HSE06 hybrid DFT run on ZrBaO3 (space group Imma), (101) face, terminated by ZrO2 over BaO, from the bulk band edges finished: surface ionization energy = 6.3 eV
r2SCAN meta-GGA run on AlLiSi2O6 (space group C2/c), at 300 K finished: lattice thermal conductivity = 4.7 W/(m K), isotopically pure lattice thermal conductivity = 4.7 W/(m K), lattice thermal conductivity in 100 nm grains = 3.8 W/(m K), lattice thermal diffusivity = 1.8 mm²/s, isochoric heat capacity = 2.70 MJ/(m³ K); vs expt.: thermal conductivity = 5.65 W/(m K) (spodumene, 298 K, natural)
r2SCAN+U run on Mo5O14 (space group P-1) finished: distance to the next valence band of its spin = 0.00 eV
r2SCAN meta-GGA run on Zn5Cu6Si (space group Cmmm) finished: interband ε2 (0.5 eV) = 79, interband ε2 (0.75 eV) = 29, interband ε2 (1 eV) = 16, interband ε2 (1.25 eV) = 9.6, interband ε2 (1.5 eV) = 8.4, interband ε2 (2 eV) = 13
r2SCAN meta-GGA run on GaFeMn (space group Pnma) finished: volume = 13 Å³/atom
HSE06 hybrid DFT run on InMgAgF6 (space group P4_2nm), F vacancy (VF), site 4c at 0.17 0.17 0.5 (remark: further charges may be stable) finished: transition level above valence band (+1/-1) = 2.44 eV, transition level below conduction band (+1/-1) = 1.17 eV
r2SCAN meta-GGA run on GaIn8 (space group I4/mmm) finished: unscreened plasma energy of free electrons = 9.57 eV, least unscreened plasma energy over polarisations = 9.41 eV, lowest plasmon = 11.28 eV, plasmonic quality −ε1/ε2 at 633 nm = 2.6, sunlight absorbed by an opaque piece = 10 %, daylight through a 10 nm film = 13 %
r2SCAN meta-GGA run on Rh3NiCa2Si4 (space group P-4m2) finished: mean Bader basin volume (Ca) = 12.6 Å³, mean Bader basin volume (Ni) = 14.7 Å³, mean Bader basin volume (Rh) = 21.9 Å³, mean Bader basin volume (Si) = 14.4 Å³
r2SCAN meta-GGA run on Ir3ZrSc2 (space group P4/mmm) finished: width of hyperbolic range = 0.00 eV, mean interband ε2 from 800 to 2500 nm = 35
r2SCAN shifted to the HSE06 gap run on GeO2 (space group C2) finished: refractive index at long wavelengths = 1.57, electronic permittivity = 2.46, refractive index at 589 nm = 1.59, birefringence at long wavelengths = 0.014, birefringence at 589 nm = 0.014, Abbe number = 50; vs expt.: GeO2 (P42/mnm): electronic permittivity = 4.1 (in the basal plane); GeO2 (amorphous): refractive index = 1.61 (at 587.1 nm); GeO2 (hexagonal, P3121): size of the birefringence = 0.04
HSE06 hybrid DFT run on Sn4MnTe5 (space group I4), (110) face, terminated by Te over Sn, from the bulk band edges finished: surface electron affinity = 3.8 eV
r2SCAN0 run on ordered InP0.5As0.5 (space group Pmm2) finished: theoretical widest gap near the Fermi level = 1.737 eV, theoretical gap between filled and empty levels = 1.737 eV